Computed values

tetragonal LaCuAl6 in No. 123
functional: DFT-HSE06
remark: doubtful: it includes the strain energy of another functional's geometry
formation energy per atom: -0.34 eV/atom

monoclinic NaTlOsCl6 in No. 5
functional: r2SCAN+rVV10
calculated smallest direct band-gap energy E_g,dir: 0.47 eV
calculated E_g^SOC: 0.28 eV

Rh2Se3 in Pbcn
functional: r2SCAN + spin-orbit coupling
remark: The undoped crystal's own electrons and holes change the coefficient by 10 μV/K or more up to 10²⁰ per cm³ at 300 K, up to 10²⁰ at 600 K and up to 10²¹ at 900 K, and the second set's often at heavier doping and lower temperature too. Those values, of which some even have their sign reversed, hang on the overlap, and on giving electrons and holes the same relaxation time. r2SCAN can close a real gap. HSE06 gives these bands a gap of 0.20 eV
intrinsic carrier concentration at 300 K: 7.1e+19 cm⁻³
intrinsic carrier concentration at 600 K: 1.6e+20 cm⁻³
intrinsic carrier concentration at 900 K: 2.9e+20 cm⁻³

cubic Sc2Ti2O7 in No. 227
functional: DFT-r2SCAN
net spin moment: 0.00 μB per atom

PdS(001) with a BaSnO3(100) overlayer
functional: r2SCAN+rVV10
separation work: 1.19 J m⁻²
minimum atom–atom distance between film and substrate: 2.09 Å
interface dipole barrier: -0.675 eV

PbCd(SeO3)2 in R-3
functional: DFT-r2SCAN
r2SCAN band gap without spin-orbit coupling: 3.55 eV

tetragonal Ba4In2Te2S5 in No. 127, (100) face, top layer Ba (out of BaS2), then Te, 2 S (out of BaS2) and Ba2In2S, from the bulk band edges
functional: DFT-HSE06
surface ionization energy: 4.06 eV

hexagonal YNi4Ga6 in No. 187
functional: DFT-r2SCAN
resistivity × MFP, worst axis: 17.4 ×10⁻¹⁶ Ω m²

cubic Sr4Bi6O19 in No. 197
functional: DFT-r2SCAN
size of the Bi NMR quadrupolar coupling C_Q: 66.3 MHz
highest Bi NQR frequency: 10.5 MHz

cubic Yb2Ti2O7 in No. 227
functional: DFT-r2SCAN
shear modulus: 110 GPa
elastic modulus: 280 GPa
ν: 0.27
ρ: 7.32 g/cm^3
bulk modulus B: 203 GPa
Ranganathan–Ostoja-Starzewski anisotropy index: 0.03
experimental value: density 7310 kg/m³, or 7.31 g/cm³, bulk modulus 219 GPa (high-pressure X-ray diffraction)

cubic Y2Rh6B in No. 225
functional: DFT-r2SCAN
Fermi-level DOS projected onto Y 4d orbitals (per eV per Y atom): 0.30
Fermi-level DOS projected onto Rh 4d orbitals (per eV per Rh atom): 0.71
Fermi-level DOS projected onto B 2p orbitals (per eV per B atom): 0.22

Mg2Ni2Zn in P4/mbm
functional: DFT-r2SCAN
principal component of the electric field gradient at the magnesium site: 1.56 ×10²¹ V/m²
electric field gradient asymmetry η at the magnesium nucleus: 0.45
size of the Mg NMR quadrupolar coupling C_Q: 7.50 MHz
highest Mg NQR frequency: 2.17 MHz
principal component of the electric field gradient at the nickel site: 1.58 ×10²¹ V/m²
electric field gradient asymmetry η at the nickel nucleus: 0.29

tetragonal Y4Ga2O in No. 139
functional: DFT-r2SCAN
⟨ε_2^inter⟩ (800–2500 nm): 31

monoclinic Pd4AuS in No. 15
functional: DFT-r2SCAN
lightness in the CIE L*a*b* color space: 79
a*: -1
CIELAB b*: 4
C*: 4

monoclinic Sr3Ga2P4 in No. 15
functional: first-order quasi-harmonic phonons in HSE06 (with r2SCAN's k-mesh correction)
HSE06 volume at 300 K including vibrational effects: 25.26 Å3/atom
HSE06 share of the thermal expansion from γ > 0 modes offset by γ < 0 modes at 300 K: 0.00 %

triclinic Li2CoW2O8 in No. 2
functional: r2SCAN+U
frequency of the highest phonon mode: 955 cm^-1
ω_LO,max at Γ: 954 cm^-1
average phonon wavenumber: 393 cm^-1
Debye temperature from the mean phonon frequency: 755 K
largest gap in the phonon spectrum: 14 cm^-1
energy of zero-point lattice vibrations: 73.2 meV atom⁻¹